Simulation summary

[r2SCAN+U] CrBa₂O₄ [P2₁/c, no. 14]: elastic stiffness C44 = 32.8 GPa, elastic stiffness C55 = 22.6 GPa, elastic stiffness C66 = 35.5 GPa, elastic stiffness C15 = -18.8 GPa, elastic stiffness C25 = -5.2 GPa, elastic stiffness C35 = 0.1 GPa
[r2SCAN+rVV10] NiBiAgTe₃ [Pnma, no. 62]: total DOS at the Fermi energy calculated with SOC = 0.29 per eV per atom
[r²SCAN] Ga₄Ca₃Si₂ [C2/m, no. 12]: plasma energy = 2.79 eV, rms Fermi velocity ⟨v_F²⟩^(1/2) = 4.34 ×10⁵ m/s, product of electrical resistivity ρ and carrier mean free path λ = 29.8 ×10⁻¹⁶ Ω m², minimum plasma frequency = 2.18 eV, maximum plasma energy ħω_p = 3.42 eV, ρλ product along the best axis = 21.1 ×10⁻¹⁶ Ω m²
[PBEsol] hcp Co [P63/mmc], -1% uniaxial strain along [1-100]: average volume per atom = 10 Å3/atom; vs measured: unstrained Co (P63/mmc): volume 11.08 Å³/atom (diffraction)
[r²SCAN] AgY₃ [Pnma, no. 62], (0 3 1) surface: surface energy γ = 1.1 J/m^2
[SG4] NiSiP₂ [Ima2, no. 46]: DOS near E_F (about ±0.4 eV) = 0.465 states/eV per atom
[rev-vdW-DF2] NbTe2 [R-3c]: magnetic moment per atom = 0.0 μB/atom
[r2SCAN + SOC] Cs₂SiP₂ [Ibam, no. 72]: thermopower S (undoped, a direction, 900 K) = -592 uV/K, Seebeck tensor component S_bb at 900 K without doping = -373 uV/K, intrinsic Seebeck coefficient along the c axis at 900 K = 29 uV/K